crystal  symmetry  system  method  remark  result  experiment
Gd3NbO7  Pnma  at 300 K  r2SCAN  -  lattice thermal conductivity within one 100 nm grain (a) 2.1 W/(m K); lattice thermal conductivity within one 100 nm grain (b) 1.8 W/(m K); lattice thermal conductivity within one 100 nm grain (c) 1.5 W/(m K)  -
Sc4C2Se  No. 63  -  r2SCAN  -  electrons per atom (filled shells, Sc 3d) 1.8; band centre from the Fermi level (filled shells, Sc 3d) -2.58 eV; electrons per atom (filled shells, C 2p) 3.5; band centre from the Fermi level (filled shells, C 2p) -2.35 eV; electrons per atom (filled shells, Se 4p) 4.7; band centre from the Fermi level (filled shells, Se 4p) -5.06 eV  -
VSn  No. 166  -  LAK  -  density of states within about 0.2 eV of the Fermi level 0.928 states/eV per atom; mean Fermi velocity 3.774 10⁵ m/s; energy relative to the P6/mmm structure 450.6 meV/atom  -
wurtz-stannite Li2CdGeS4  -  -  HSE06+D3  -  computed least direct gap 3.63 eV  band gap 3.15 eV
LiUO2(AsO4)·4H2O  No. 85  -  r²SCAN+rVV10  -  field gradient Vzz (Li) 0.098 ×10²¹ V/m²; field gradient's asymmetry (Li) 0.00; quadrupole coupling size (Li) 0.095 MHz; highest NQR line (Li) 0.047 MHz; field gradient Vzz (U) 94.4 ×10²¹ V/m²; field gradient's asymmetry (U) 0.00  -
Cd4Zn3S6Se  No. 160  P = 1 GPa  r²SCAN0  -  volume 23 Å³ per atom  -
La6PtAs2  P-62m  -  r²SCAN+rVV10  -  magnetisation 0.026 T; spin polarisation at Fermi level -4 %  -
In2Sb2Te5Se  No. 6  -  PBEsol+D3  doubtful: it includes the strain energy of another functional's geometry  energy of mixing from InSbTe3 and InSbSe3 in the R3m structure 0.265 meV/atom  -
Sr2Al7Sn  No. 115  -  r2SCAN  -  volume 23 Å³ per atom  -
cobalt trichloride  -  neutral vacancy on the Co sublattice in a sheet, supercell size: 32 atoms  r2SCAN  -  height between the outermost atoms 2.710 Å; mean outward shift of the defect site's first shell of neighbours 0.164 Å; largest shift of a host atom 0.188 Å  -
CuAg3O2  C2/m  -  HSEsol  -  computed band gap 1.4 eV  -
SnB2O3F2  P31m  O vacancy  r²SCAN+rVV10 with HSE06 band edges  further charges may be stable  transition level above valence band (+2/0) 2.71 eV; transition level below conduction band (+2/0) 3.09 eV; transition level above valence band (0/-2) 4.57 eV; transition level below conduction band (0/-2) 1.23 eV  -
C12H7CuF5N  No. 2  -  r²SCAN+rVV10  -  quadrupole coupling size (Cu) 82.0 MHz; highest NQR line (Cu) 41.1 MHz  -
bilayer with MoTeSe on top of HfSe2  -  -  r²SCAN+rVV10 with HSE06 band edges  -  electron barrier from the lower sheet into the upper 0.553 eV  -
Hf3Au  No. 223  -  r2SCAN  -  plasma frequency 3.88 eV; rms Fermi velocity 4.01 ×10⁵ m/s; resistivity times mean free path 14.0 ×10⁻¹⁶ Ω m²  -
RuAuAl2  No. 65  -  r2SCAN  -  states at Fermi level with spin-orbit coupling 0.33 per eV per atom  -
Ba2MgAu3  No. 69  -  r2SCAN  -  permittivity at 633 nm (ε1) -7.6; permittivity at 633 nm (ε2) 12  -
aluminum orthovanadate  No. 2  native O interstitial  HSE06  -  transition level above valence band (+3/+2) 0.25 eV; transition level below conduction band (+3/+2) 4.47 eV; transition level above valence band (+2/+1) 0.54 eV; transition level below conduction band (+2/+1) 4.18 eV; transition level above valence band (+1/0) 1.25 eV; transition level below conduction band (+1/0) 3.46 eV  -
Fr5Br2I3  No. 12  -  PET-MAD-S 1.6+D3(BJ) (machine-learned potential)  -  volume 55 Å³ per atom  -
Se3S2  Cc  -  r²SCAN+rVV10  -  elastic constant (C44) 2.7 GPa; elastic constant (C55) 2.9 GPa; elastic constant (C66) 3.9 GPa; elastic constant (C15) 0.3 GPa; elastic constant (C25) 1.6 GPa; elastic constant (C35) 0.0 GPa  -
Ba2Bi3Sb2  No. 12  -  r²SCAN+rVV10  -  quadrupole coupling size (Sb) 330 MHz; highest NQR line (Sb) 89.1 MHz  -
CdInAsS  No. 160  -  r²SCAN with the gap of HSE06, with independent particles  -  highest principal long-wave refractive index 2.90; energy of the single oscillator that stands for its dispersion 2.9 eV  -
Ba2MnTe6  No. 38  -  r²SCAN+rVV10  -  largest atomic moment 4.29 μB; magnetisation 0.00 T; size of the spin polarisation at Fermi level 0.00 %; lead of parallel spins over the best other order -99 meV per magnetic atom  -
Zr5CS5  C2/m  -  r2SCAN  -  colour CIELAB (L*) 76; colour CIELAB (a*) 0.00; colour CIELAB (b*) 32; colour CIELAB (C*) 32  -